First-principles data

Formula & Symmetry & Case & observed & Method & Remark & Result \\
\hline
SiO$_2$(100) (P4$_1$2$_1$2) covered by tetragonal Ba$_2$OTe(001), fit 3 & - & - & - & r2SCAN+rVV10 with HSE06 band edges & - & hole barrier from Ba$_2$OTe into SiO$_2$ 2.85 eV; electron barrier from SiO$_2$ into Ba$_2$OTe -2.29 eV \\
Hg$_3$Bi$_2$S$_2$Cl$_8$ & C2/m & - & band gap = 3.26 eV (optical measurement) & r2SCAN+rVV10 & - & calculated minimum direct band gap with spin-orbit coupling 2.78 eV \\
Zn$_{20}$Sn$_{20}$O$_{60}$ glass & - & point defect Hf$_\text{Sn}$, mean over sites, Fermi level at the valence band's top, against hcp Hf and grey Sn & - & DFT (r2SCAN) & the same calculation in HSE06 failed its lab check; a learned potential made the glass & E$_f$ (q = +1) -5.60 eV; E$_f$ (q = 0) -5.60 eV \\
ordered In$_{0.75}$Al$_{0.25}$P & P$\bar{4}$3m & point defect Mg$_\text{Al}$ & - & hybrid DFT (HSE06) & - & (0/1−) CTL above the VBM 0.08 eV; (0/1−) CTL below the CBM 1.92 eV \\